TiO2 (space group P21/c) | r2SCAN | V/N 10.3 Å^3/atom; vs experiment: TiO2 (P42/mnm): volume 10.39 Å³/atom (300 K, diffraction)
InNbTi₂ (space group P4₂/mmc) | r²SCAN+rVV10 | V/N 18.0 Å^3/atom
CaNi4Cu (space group P-6m2) | PBEsol | V/N 13.3 Å^3/atom
alpha-quartz SiO2 (space group P3121), +2.4% uniaxial strain along [0001] | PBEsol+D3 | V/N 11.8 Å^3/atom; vs experiment: unstrained SiO2 (P3221): volume 12.58 Å³/atom (298 K, diffraction)
hexagonal B₂Re (space group P6₃/mmc), +1% strain applied along the [0001] axis | PET-OMAD-S (machine-learned potential) | V/N 9.0 Å^3/atom; vs experiment: unstrained B2Re (P63/mmc): volume 9.08 Å³/atom (diffraction)
hexagonal BaI₂ | r2SCAN | V/N 42.7 Å^3/atom; vs experiment: BaI2 (Pnma): volume 42.18 Å³/atom (diffraction)
AlTi (space group P6₃/mmc) | PBEsol | V/N 16.3 Å^3/atom
RbCaU2Se4 (space group R-3m) | PBE | V/N 28.0 Å^3/atom